Stillinger-Weber (force field) gives Zn$_{4}$Cd$_{3}$Se$_{7}$ [No. 160] (remark: without LO-TO splitting) a highest zone-center phonon of 323 cm⁻¹.
r2SCAN meta-GGA predicts that KMoO$_{6}$I [No. 14] (remark: without LO-TO splitting) has a highest zone-center phonon of 961 cm⁻¹.
r2SCAN+U gives TiYO$_{3}$ [No. 9] (remark: without LO-TO splitting) a highest zone-center phonon of 729 cm⁻¹. Experiment gives TiYO3 (Pnma) a highest zone-centre phonon of 650 cm⁻¹ (single crystal, 80 K, polarized Raman scattering).
HSE06 hybrid DFT predicts that InSc$_{2}$Li [No. 63] (remark: without LO-TO splitting) has a highest zone-center phonon of 357 cm⁻¹.